DFT results

compound	space group	case	theory	remark	result	experimental value
amorphous SbTeSe (atomic ratio Sb:Te:Se = 20:66:14)	-	-	r2SCAN+rVV10	a learned potential made the glass	harmonic heat capacity (100 K) 0.176 J/(g K); harmonic heat capacity (150 K) 0.192 J/(g K); harmonic heat capacity (200 K) 0.199 J/(g K); harmonic heat capacity (250 K) 0.202 J/(g K); harmonic heat capacity (300 K) 0.204 J/(g K); harmonic heat capacity (400 K) 0.206 J/(g K)	-
Fe₂CuAl	I4/mmm, no. 139	-	r2SCAN meta-GGA	-	electrons per atom (filled shells, Fe 3d) 6.8; band centre from the Fermi level (filled shells, Fe 3d) -2.69 eV; electrons per atom (filled shells, Cu 3d) 9.7; band centre from the Fermi level (filled shells, Cu 3d) -3.73 eV; electrons per atom (filled shells, Al 3p) 2.7; band centre from the Fermi level (filled shells, Al 3p) -3.92 eV	-
La₃MgIn₂	P4/mmm, no. 123	-	r2SCAN meta-GGA	-	quadrupole coupling size (In) 112 MHz; highest NQR line (In) 18.6 MHz	-
wurtzite BP	-	-	r2SCAN meta-GGA	-	volume 11.7 Å³/atom	BP (F-43m): volume 11.68 Å³/atom (diffraction)
C6H14N4O4S	C2/c	-	r2SCAN+rVV10	-	hole mass (at 12° from [101]) 21 m_e	-
BaCuScTe₂Se	Cmcm, no. 63	missing tellurium atom (v_Te), under the most favorable growth conditions for the defect	r2SCAN+rVV10 with HSE06 band edges	further charges may be stable	formation energy with Fermi level in mid gap 2.71 eV	-
Hf₄In₅Al	P4/m, no. 83	-	r2SCAN meta-GGA	-	states at the Fermi level per eV per atom of its element (Hf 5d) 0.81; states at the Fermi level per eV per atom of its element (In 5s) 0.024; states at the Fermi level per eV per atom of its element (In 5p) 0.15; states at the Fermi level per eV per atom of its element (Al 3p) 0.19	-
Cs₂NaTlCl₄	P2/m, no. 10	-	r2SCAN+rVV10 shifted to the HSE06 gap	-	onset of direct absorption at 1 per μm 4.80 eV; computed onset above band gap 0.26 eV; onset of direct absorption at 10 per μm 5.22 eV; direct absorption at 589 nm 0.00 per μm; efficiency of an ideal solar cell 0.5 μm thick by direct absorption 0.0 %	-
amorphous AlN	-	interstitial Ag, mean over sites	HSE06 hybrid DFT	this method missed its lab check in oxides; a learned potential made the glass; only 1 of 6 sites gave a value	vertical level above valence band (charge +1 to 0) 3.87 eV; vertical level below conduction band (charge +1 to 0) -0.14 eV	-
Al₂In	C2/m, no. 12	-	r2SCAN meta-GGA	-	longitudinal speed of sound in a polycrystal 3.941 km/s; transverse speed of sound in a polycrystal 1.625 km/s; elastic Debye temperature 202.7 K	-
VW2CN2	C2	at 10 GPa	PET-OMAD-S (machine-learned potential)	-	lowest optical phonon at the zone centre (negative if imaginary) 226.3 cm⁻¹	-
B₂₂P₃Se₄	P3̄m1, no. 164	-	HSE06 hybrid DFT	-	computed band gap 3.33 eV	-
LuYS₃	Cmcm, no. 63	-	r2SCAN meta-GGA	-	volume 22.0 Å³/atom	-
TiPt₂S₃Se₃	P3m1, no. 156	-	rev-vdW-DF2	doubtful: the gap is so narrow that the bands may be crossed or inverted	computed band gap 0.08 eV	-
FeSi	Pm3̄m, no. 221	substitutional silver on the iron site (Ag_Fe), dopant: Ag, 12.5%	optPBE-vdW	-	spin polarisation near the Fermi level 34.98 %; net spin moment of the cell 2.04 μB; largest spin moment on one atom 0.599 μB	-
KLiScCl₅	C2/c, no. 15	-	r2SCAN+rVV10	-	hole mass (at 5° from the normal to the bc plane) 3.6 m_e; hole mass (along b) 4.4 m_e; hole mass (at 5° from c) 9.4 m_e	-
Sr₄GeN₄	C2/c, no. 15	-	r2SCAN meta-GGA	-	formation energy -0.77 eV/atom	-
La₃Pd₂Cu₃	Cmcm, no. 63	-	r2SCAN meta-GGA	-	nearest neighbours (Cu–Cu) 2.42 Å; nearest neighbours (Pd–Cu) 2.57 Å; nearest neighbours (La–Pd) 3.03 Å	-
HfZrGe₂	Pmc2₁, no. 26	-	r2SCAN meta-GGA	-	states at the Fermi level per eV per atom of its element (Hf 5d) 0.25; states at the Fermi level per eV per atom of its element (Zr 4d) 0.28; states at the Fermi level per eV per atom of its element (Ge 4s) 0.008; states at the Fermi level per eV per atom of its element (Ge 4p) 0.048	-
Fr2LiGdBr6	Fm-3m	-	r2SCAN+rVV10	-	effective density of valence states at 300 K 4.2e+20 per cm³; distance to the next valence band of its spin 0.00 eV; distance to the valence top of the other spin 0.00 eV	-
GaGe2Bi	I-42d	-	r2SCAN+rVV10	-	nearest neighbours (Ga–Ge) 2.47 Å; nearest neighbours (Ge–Bi) 2.75 Å	-
FeRhAs₄	P2/m, no. 10	-	r2SCAN meta-GGA	metallic, and in good metals electrons carry most of the heat	bulk over shear modulus 1.42; longitudinal sound speed 5.79 km/s; transverse sound speed 3.49 km/s; mean sound speed 3.86 km/s; Debye temperature 453 K; minimum lattice thermal conductivity 1.1 W/(m K)	-
HfMn₄Al₈	I4/mmm, no. 139	-	r2SCAN meta-GGA	-	resistivity times mean free path along worst axis 22.4 ×10⁻¹⁶ Ω m²; spin polarisation of current 39 %	-
Sr₂Au₄Zn₃In	P4̄m2, no. 115	-	r2SCAN meta-GGA	-	resistivity times mean free path along worst axis 28.3 ×10⁻¹⁶ Ω m²	-